r2SCAN gives tetragonal YSc3Pt4 in No. 123 a plasma frequency of 6.65 eV, an rms electron group velocity at EF of 7.61 ×10⁵ m/s, a resistivity–mean free path product (ρλ) of 8.72 ×10⁻¹⁶ Ω m², a lowest plasma frequency ωp of 6.63 eV, a largest intraband plasma frequency of 6.65 eV and a best-axis ρλ of 8.66 ×10⁻¹⁶ Ω m².
r2SCAN gives Mg3PI3 in Pm a lowest optical phonon frequency at Γ (imaginary shown as negative) of 31.74 cm⁻¹, an average high-frequency dielectric constant of 3.995 and a n_avg (long-wavelength limit, mean over directions) of 1.999.
r2SCAN predicts that the (310) surface of tetragonal ZnCN2 in No. 122 (Zn termination above N, half a layer of C2N4, C, Zn, N and Zn, from the bulk band edges) has a surface electron affinity (EA) of 2.24 eV.
PBEsol gives tetragonal Ba2HfS4 in No. 139 (under biaxial strain of -0.75% in the (001) plane) (remark: without LO-TO splitting) a highest-frequency Γ mode without LO–TO splitting of 389 cm⁻¹.
r²SCAN+U gives BaV2(P2O7)2 in P-1 a number of electrons in occupied 5p states per Ba atom of 6.0, an occupied Ba 5p band centre relative to the VBM of -12.25 eV, a number of electrons in occupied 3d states per V atom of 3.0, an occupied V 3d band centre relative to the VBM of -2.35 eV, a number of electrons in occupied 3p states per P atom of 1.1 and an occupied P 3p band centre relative to the VBM of -6.98 eV.
r²SCAN+rVV10 with HSE06 band edges predicts that a vacancy on the oxygen sublattice (VO) in triclinic C10H12CdN4O4 in No. 2 (crystallographic site 2i, (x, y, z) = (0.13, 0.29, 0.89)) has a transition level ε(2+/0) measured from the VBM of 1.63 eV, a transition level ε(2+/0) measured down from the CBM of 3.30 eV, a transition level ε(0/-) measured from the VBM of 4.15 eV and a transition level ε(0/-) measured down from the CBM of 0.78 eV.
r2SCAN predicts that M-type LuTaO4 in No. 15 has a single-crystal elastic constant C46 of -7.3 GPa.
r2SCAN predicts that tetragonal NiPdAg in No. 129 has an unscreened Drude plasma frequency ħω_p of 6.23 eV, an unscreened plasma energy (minimum over polarisation directions) of 5.92 eV, a −Re(ε)/Im(ε) at a wavelength of 633 nm of 0.63, a solar absorptance at zero transmittance of 29 %, a T_vis of a 10 nm film of 26 % and a hyperbolic window width of 0.00 eV.
r2SCAN predicts that double perovskite La2ZnPtO6 has a hole Fröhlich coupling constant of 2.99, a binding energy of the hole polaron of 160 meV, a h⁺ polaron eff. mass of 3.8 mₑ and a mean energy of the longitudinal polar phonons of 51 meV.
HSE06 gives monoclinic CsCdTiCl6 in No. 5 a theoretical Eg (direct) of 2.86 eV.
r2SCAN gives tetragonal La6AgAu in No. 139 a logarithmic derivative of the magnetic moment with respect to volume of 0.92 and a K of 38.0 GPa.
r²SCAN with HSE06 band edges gives a vacancy on the oxygen sublattice (VO) in rhombohedral MgCdO2 in No. 166 (under the most favorable growth conditions for the defect) (remark: further charges may be stable) a defect formation energy at the valence band maximum (q = +2) of -2.68 eV, a defect formation energy at the valence band maximum (q = +1) of -0.61 eV and a defect formation energy at the valence band maximum (q = 0) of 1.68 eV.
r2SCAN gives rhombohedral BaTiO3 in No. 160 (remark: signs depend on the cell's orientation) a 33 component of the linear electro-optic tensor r of -24.7 pm/V, a 51 component of the linear electro-optic tensor r of -18.1 pm/V, a 13 component of the linear electro-optic tensor r of -10.8 pm/V and a 22 component of the linear electro-optic tensor r of 2.94 pm/V.
r2SCAN gives tetragonal CaPd2Sb2 in No. 139 a minimum Pd–Sb interatomic distance of 2.65 Å and a minimum Ca–Sb interatomic distance of 3.51 Å.
r2SCAN predicts that triclinic Fe3Cr12S20 in No. 2 has a logarithmic derivative of the magnetic moment with respect to volume of 0.45 and a K of 78.5 GPa.
r²SCAN+rVV10 with HSE06 band edges gives BaZrO3(100)/CaO(100) a valence-band offset (BaZrO3 minus CaO) of -0.390 eV and a conduction-band offset (BaZrO3 minus CaO) of -1.02 eV.
As measured, unstrained BP (F-43m) has a band gap of 2.0 eV (298 K). WC predicts that zincblende BP in No. 216 (under biaxial strain of -1.2% in the (111) plane) has a theoretical energy band gap of 1.07 eV.
r²SCAN+U+rVV10 predicts that Rb2KMnCl6 in P21/c has a number of electrons in occupied 3p states per Cl atom of 5.6 and an occupied Cl 3p band centre relative to the VBM of -1.83 eV.
PBEsol predicts that rhombohedral CuGaGe2O6 in No. 146 has a lowest optical phonon frequency at Γ (imaginary shown as negative) of 96.00 cm⁻¹.
HSE06 predicts that orthorhombic NaAg3HfS4 in No. 44 has a heat of formation of -0.84 eV/atom.
r²SCAN+rVV10 predicts that monoclinic UReO6 in No. 14 has a max. atomic moment of 0.73 μB, a net magnetization of 0.00 T and an energy gain of the FM state over the most stable alternative spin configuration of -2 meV per magnetic atom.
As measured, SnO2 (P42/mnm) has a volume of 11.91 Å³/atom (diffraction). HSE06 predicts that monoclinic SnO2 in No. 14 has a volume per atom of 11.9 A^3/atom.
r2SCAN gives monoclinic LiTa3O8 in No. 14 a Δa/a (%) per 1% ΔV/V of 0.35, a relative change in lattice constant b (%) for a volume expansion of 1% of 0.28 and a relative change in cell parameter c (%) for a relative volume change of 1% of 0.34.
r2SCAN predicts that monoclinic LaMg3Zn2 in No. 12 has a shortest Zn–Zn bond length of 2.39 Å, a minimum Mg–Zn interatomic distance of 2.72 Å and a minimum La–Zn interatomic distance of 3.26 Å.